Calculated properties

According to r²SCAN, AuFeSn2 in P-3m1, trigonal has a net magnetic moment of 0.0 μB per atom. According to r²SCAN, BaCs2O7Pa2 in I4/mmm, tetragonal has an electron mass (in the ab plane) of 10 m_e. In experiments on ClO3PbV (Pnma), the band gap is 2.25 eV (powder, diffuse reflectance). According to CAM-B3LYP, ClO3PbV in Pnma, orthorhombic (after r2SCAN+rVV10 structural relaxation) has a calculated band gap of 6.1 eV. At the r²SCAN level, H2O8S2Zn in P21/c, monoclinic shows an electron mass (along b) of 0.50 m_e, an electron mass (at 2° from the normal to the bc plane) of 0.55 m_e and an electron mass (at 2° from c) of 0.66 m_e. According to r2SCAN with HSE06 band edges, F_O in Ca3O9Si2Zr in P21/c, monoclinic (at (0.34, 0.61, 0.02) on a 4e lattice site) has a zero phonon line (hole capture at charge 0) of 5.31 eV, a relaxation energy (hole capture at charge 0) of 1.22 eV, a mean phonon energy (hole capture at charge 0) of 71 meV, a lower bound on the Huang Rhys factor (hole capture at charge 0) of 17.2, a classical barrier to nonradiative capture (hole capture at charge 0) of 3.43 eV and an emission peak if radiative (hole capture at charge 0) of 4.09 eV. According to r2SCAN + spin-orbit coupling, holes in CsKLi12Na2O16Si4 in I4/m, tetragonal (remark: The holes are so heavy that they may hop rather than move in bands, which the calculation assumes) has a Seebeck coefficient at 600 K (doping 1e+18 per cm³) of 780 μV/K, a Seebeck coefficient at 600 K (doping 1e+19 per cm³) of 582 μV/K, a Seebeck coefficient at 600 K (doping 1e+20 per cm³) of 384 μV/K and a Seebeck coefficient at 600 K (doping 1e+21 per cm³) of 189 μV/K. At the HSEsol level, the (100) surface of KNaEuNbO5 in P4/nmm (5.6 Å film) shows a largest spin moment on one atom of 5.953 μB. According to r2SCAN+rVV10, AlCuIn4Se8 in P-42m, tetragonal has a rms displacement at 298 K (Cu, c) of 0.149 Å, a rms displacement at 298 K (Cu, perpendicular to c) of 0.164 Å, a rms displacement at 298 K (In, c) of 0.121 Å, a rms displacement at 298 K (In, perpendicular to c) of 0.113 Å, a rms displacement at 298 K (Al, c) of 0.102 Å and a rms displacement at 298 K (Al, perpendicular to c) of 0.116 Å. According to r²SCAN, As2Sc3Te in P63/mmc, hexagonal has a plasma frequency of 2.89 eV, a rms Fermi velocity of 4.89 ×10⁵ m/s, a resistivity times mean free path of 28.9 ×10⁻¹⁶ Ω m², a lowest plasma frequency of 0.60 eV, a highest plasma frequency of 3.52 eV and a resistivity times mean free path along best axis of 19.6 ×10⁻¹⁶ Ω m². According to r²SCAN, AgIn8Pt6 in R-3, rhombohedral has a shear modulus of 41.5 GPa, a Young's modulus of 112 GPa, a Poisson ratio of 0.35, a density of 12.2 g/cm³, a hydrostatic bulk modulus of 124 GPa and a universal anisotropy index of 0.38. According to r²SCAN, FeRh2Ir8 in C2/m has a nearest neighbours (Ir–Ir) of 2.68 Å, a nearest neighbours (Fe–Ir) of 2.69 Å and a nearest neighbours (Rh–Ir) of 2.70 Å. At the PBEsol level, a (110) film of IrCo2Al (about 7 Å thick, with Ga for the outermost Al) shows a work function of 5.0 eV. According to r2SCAN+U, HfNiO6Pt in P42nm, tetragonal has a mean Bader basin volume (Ni) of 8.5 Å³, a mean Bader basin volume (Pt) of 11.3 Å³, a mean Bader basin volume (Hf) of 9.9 Å³ and a mean Bader basin volume (O) of 11.9 Å³. According to r²SCAN, CuNbSc in P4/nmm, tetragonal has a states at the Fermi level per eV per atom of its element (Sc 3d) of 0.77, a states at the Fermi level per eV per atom of its element (Nb 4d) of 0.95 and a states at the Fermi level per eV per atom of its element (Cu 3d) of 0.054. According to r2SCAN+rVV10, Ag2Cs2Po4Zr in C222, orthorhombic has an electron density of states mass of 0.70 m_e, an effective density of conduction states at 300 K of 1.5e+19 per cm³, a distance to the next conduction band of 0.48 eV, a hole mass of 0.64 m_e, a hole density of states mass of 0.68 m_e and an effective density of valence states at 300 K of 1.4e+19 per cm³. According to r²SCAN, Na3CeF8 in Pm-3m has a colour CIELAB (L*) of 20, a colour CIELAB (a*) of -3, a colour CIELAB (b*) of -6 and a colour CIELAB (C*) of 6.